Simulation summary

## CaAlO(AsO₄) [C2/c, No. 15]
diffusion Monte Carlo on cohesion (with LDA's fixed nodes, against r²SCAN+rVV10) results
diffusion Monte Carlo correction to the cohesive energy: -0.13 eV/atom

## MgIn₂HfO₆ [R3, No. 146]
EV93 results
effective mass of electrons: 0.35 m_e

## cubic double perovskite Sr₂NiWO₆
hybrid DFT (HSE06) results
electronic contribution to the dielectric constant: 4.35
refractive index n: 2.09
optical birefringence: 0.000
below-bandgap Fresnel reflectance: 0.124
clamped-ion polarisability: 15.5 Å³ per formula unit

## Sr₂MgUS₅ [Cmc2₁, No. 36]
DFT (r2SCAN) results
magnetic polarization J: 0.11 T

## V₃Ge [P4/mmm, No. 123]
DFT (r2SCAN) results
maximum local spin magnetic moment μ_spin within a sphere: 0.81 Bohr magnetons
relative energy of the lowest-lying non-altermagnetic spin structure (lowest altermagnet taken as zero): -12 meV per magnetic atom

## TmMg₇Pd₈Sn₈ [F4̄3m, No. 216]
r²SCAN, for the best-conducting or the mean polarisation results
Epl of the lowest plasmon mode (best-conducting or average polarization): 2.62 eV

## AgCd2InO4 [I-42m]
DFT (LDA) results
shear modulus (VRH average): 4.76 GPa
Hill Young's modulus EH: 14.11 GPa
c11: 129.3 GPa
c12: 127.1 GPa
c13: 118.9 GPa
c33: 121.2 GPa

## BiAlTeO6 [P312]
DFT (r2SCAN) results
vibrational frequency with the highest IR intensity: 533 cm⁻¹
absolute infrared intensity of the most intense band: 2639 km/mol
total IR intensity: 8713 km/mol
highest polar longitudinal optical phonon frequency: 756 cm⁻¹

## SrGa₂Si₂ [P3̄m1, No. 164]
DFT (r2SCAN) results
plasma energy ħω_p: 2.67 eV
root mean square (RMS) electron velocity on the Fermi surface: 6.23 ×10⁵ m/s
ρλ: 45.8 ×10⁻¹⁶ Ω m²
lowest plasma frequency ωp: 2.18 eV
ωp,max: 2.88 eV
ρλ product along the best axis: 40.5 ×10⁻¹⁶ Ω m²

## Ba2AgZn4Ge3 [P-4m2]
DFT (r2SCAN) results
remark: metallic, and in good metals electrons carry most of the heat
K/μ: 2.14
longitudinal sound velocity vL: 3.83 km/s
transverse speed of sound: 2.06 km/s
average elastic wave velocity vm: 2.29 km/s
Debye characteristic temperature: 245 K
amorphous limit of the lattice thermal conductivity: 0.57 W/m·K

## Sc₅Fe₂Ag [I4/mcm, No. 140]
DFT (r2SCAN) results
plasma energy ħω_p: 1.99 eV
root mean square (RMS) electron velocity on the Fermi surface: 1.87 ×10⁵ m/s
ρλ: 26.8 ×10⁻¹⁶ Ω m²
lowest plasma frequency ωp: 1.87 eV
ωp,max: 2.04 eV
ρλ product along the best axis: 25.0 ×10⁻¹⁶ Ω m²

## PbTe₃ [P4/mmm, No. 123]
r²SCAN+rVV10 results
atomic volume: 33.1 Å³/atom

## ZrB₁₂ [Fm3̄m, No. 225]
DFT (r2SCAN) results
atomic volume: 7.8 Å³/atom
measured: volume 7.82 Å³/atom (293 K, diffraction)

## a-Sn₀.₈Ga₀.₂O₁.₉/GaN insulator-semiconductor interface
dielectric-dependent PBE0 results
remark: a learned potential made the glass
theoretical Eg,ins: 3.062 eV

## WRuN [P2/m]
PET-OMAD-S (machine-learned potential) results
remark: without LO-TO splitting
highest-frequency Γ mode without LO–TO splitting: 669 cm⁻¹

## CdAlCrO4 [P4122]
r²SCAN+U results
net magnetic moment μ: 0.00 Bohr magnetons per atom

## YSb(100) [Fm3̄m]/WSe₂(0001) [P6₃/mmc]
r²SCAN+rVV10 results
shortest distance across the interface: 3.47 Å
interface dipole barrier: 0.07 eV

## NiAu₄Zn₃ [P4/mmm, No. 123]
DFT (r2SCAN) results
density of states at the Fermi energy: 0.36 per eV per atom

## NH₄Cl [P4̄3m, No. 215]
HSE06+D3 results
formation energy per atom: -0.71 eV/atom
measured: NH4Cl (sal ammoniac, Pm-3m): formation enthalpy -75.15 kcal/mol

## BaNb₇O₉ [P4/mmm, No. 123]
DFT (r2SCAN) results
interband part of Im ε(ω) at a photon energy of 0.5 eV: 8.4
interband part of Im ε(ω) at a photon energy of 0.75 eV: 18
interband part of Im ε(ω) at a photon energy of 1 eV: 22
interband part of Im ε(ω) at a photon energy of 1.25 eV: 20
interband part of Im ε(ω) at a photon energy of 1.5 eV: 17
interband part of Im ε(ω) at a photon energy of 2 eV: 15

## CsCl-type SrTe [Pm3̄m, No. 221], at 1 GPa
hybrid DFT (HSE06) results
cell parameter a: 4.034 Å
crystal density: 5.443 g/cm³
average nearest-neighbour interatomic distance: 3.494 Å
d_min(Te–first shell): 3.494 Å
distance from Te to its farthest first-shell neighbor: 3.494 Å
ΔV/V0: -2.442 %
measured: SrTe (rock-salt, Fm-3m) at ambient pressure: density 4.83 g/cm³

## CaScO(AsO₄) [C2/c, No. 15], (100) surface plane, O-terminated, with O and CaScOAs beneath, from the bulk band edges
DFT (r2SCAN) results
surface ionization energy: 6.74 eV

## K₂MgZn₃F₁₂ [R3̄m, No. 166]
hybrid DFT (HSE06) results
theoretical Eg: 0.00 eV

## Ca3Au4Al2 [C2/m]
DFT (r2SCAN) results
colour parameter L*: 81
color coordinate a*: 1
b* (CIELAB color): -1
CIELAB chroma: 1